Calculated properties

When Ba2Fe2GeO7 (Cc) is calculated with r2SCAN+U, the calculated electronic band gap is 2.88 eV.
We ran hybrid DFT (HSE06) on MnSn2O2Br2 (C2/m) and found that its calculated electronic band gap is 2.76 eV.
We ran DD-r2SCANH on CsNa2SbSe4 (I-42m) (+1.6% strain along the [100] axis, no transverse cell relaxation) and found that its calculated electronic band gap is 3.46 eV.
When CuScS2 (P2/m) is calculated with hybrid DFT (HSE06), the calculated electronic band gap is 1.66 eV. As measured, CuScS2 (P3m1) has a band gap of 1.8 eV (optical absorption).
When MgZn3S3Se (Cm) is calculated with hybrid DFT (HSE06), the calculated electronic band gap is 3.19 eV.
When Re2SeS3 (P-1) is calculated with hybrid DFT (HSE06), the calculated electronic band gap is 1.62 eV.
When AuGaSe2(101) (I-42m) (film thickness 5.1 Å) is calculated with HISS, the calculated electronic band gap is 2.93 eV.
We ran hybrid DFT (HSE06) on K2NaLuP2 (Ibam) and found that its calculated electronic band gap is 2.20 eV.
When YbIn2O4 (C2/m) is calculated with hybrid DFT (HSE06) (remark: 4f levels left out), the calculated electronic band gap is 1.91 eV.
When Hf2Zr (P6/mmm) (non-spin-polarized) is calculated with DFT (r2SCAN), the calculated electronic band gap is 0.00 eV.
When Ag2V3SeS6 (Amm2) is calculated with hybrid DFT (HSE06), the calculated electronic band gap is 0.86 eV.
When Ca(HSeO3)2·H2O (P-1) is calculated with hybrid DFT (HSE06), the calculated electronic band gap is 5.85 eV.
We ran HSEsol on CoCuC8N12 (Cmmm) (remark: not the ground state; doubtful) and found that its calculated electronic band gap is 2.64 eV.
We ran HISS on UGeSe (I4/mmm) and found that its calculated electronic band gap is 0.00 eV.
When CSe2 (Pa-3) is calculated with evGW0@PBEsol, the calculated electronic band gap is 5.29 eV.
When CeY2PuP4 (P2/m) is calculated with hybrid DFT (HSE06), the calculated electronic band gap is 0.00 eV.